Simulation summary

According to PBE+D3(BJ), a 2D sheet of GaSe (bilayer, one layer rotated by 180°, Se directly above Se) has an adhesion energy between the two layers of 0.195 J/m2.
At the HSE06 level, monoclinic CsBa2NpO6 [P21] shows a calculated min. direct gap of 3.13 eV.
At the PBE level, tetragonal YC2 (remark: without LO-TO splitting) shows an ω_max(Γ) of 1638 cm^-1.
At the VASP (PBEsol with hybrid band edges) level, ZnTe, doped with 10^16.8 cm⁻³ Cu, grown at 600 °C with anion share 0.98 (remark: in holes, at the solubility limit) shows a log10 of the maximum achievable doping in cm⁻³ of 18.24.
At the MACE-MPA-0 (machine-learned potential) level, Ni4SiGe3 [Pm] (+2% biaxial strain in the (010) plane) shows an atomic volume of 13 A^3/atom.
At the PBEsol level, ScNi [Pm-3m] (at 4 GPa) shows a lattice parameter along the a axis of 3.092 Å, a ρ_calc of 5.822 g/cm^3, an average nearest-neighbor distance of 2.678 Å, a smallest first-neighbour distance of nickel of 2.678 Å, a longest Ni–X distance (X = first-shell neighbor) of 2.678 Å and a (V − V_0)/V_0 of -3.065 %. As measured, ScNi (Pm-3m) at ambient pressure has a = 3.171 Å (polycrystal, X-ray diffraction).
At the r²SCAN level, monoclinic Cu5Mn4F18 [P21/c] shows a formation enthalpy of -2.3 eV/atom.
According to PBEsol, the (100) surface of ZrTiO4 [Pmn21] (3.9 Å film) has an average nearest-neighbor distance of 1.836 Å, a separation of the film's two opposite outermost atomic planes of 2.453 Å and a minimum atomic pair distance r_min of 1.807 Å.
At the AMSET (r²SCAN's bands fitted to HSE06's, with spin-orbit coupling) level, rhombohedral ordered Mg0.5Hg0.5O [R-3m] (temperature: 300, bands: hse06, carriers: holes, doping: 19) shows a hole mobility at 300 K (AMSET) of 16 cm2/V·s, an AMSET hole mobility along the second-best axis at 300 K of 13 cm2/V·s, a polar optical phonon (POP) fraction of intrinsic hole scattering at 300 K of 91 %, an intrinsic hole–polar-phonon scattering rate at 300 K of 46.3 per ps, a μ_h (p = 10¹⁹ cm⁻³, 300 K, AMSET) of 10 cm2/V·s and a p-type conductivity at p = 10¹⁹ cm⁻³ and 300 K (AMSET) of 16 S/cm.
According to HSE06, rhombohedral Sr2AsI [R-3m] has a calculated min. direct gap of 2.27 eV.
At the r²SCAN level, orthorhombic Hf2Ni2Hg [Cmmm] shows an atomic volume of 17 A^3/atom.
According to r²SCAN, tetragonal Ti2VCN2 [I4/mmm] has a calculated energy gap of 0.0 eV.
According to LDA, LiGaSe2 [I-42d] has a frequency of the lowest Γ-point optical mode (negative values denote imaginary frequencies) of 65.20 cm^-1.
At the r²SCAN+U level, tetragonal K3MgCo2F9 [P4/mmm] shows a ρ_calc of 3.62 g/cm^3 and an E_hull (compound itself excluded from the hull) of 2 meV atom⁻¹.
According to r²SCAN, monoclinic Lu2ZrSeS4 [Cm] has a ρ_calc of 5.40 g/cm^3, an E_hull (compound itself excluded from the hull) of 24 meV atom⁻¹ and a cohesive energy (E_coh) of 5.65 eV/atom.
At the HSE06 level, quaternary Heusler MnCoNiAl shows a ρ_calc of 6.86 g/cm^3.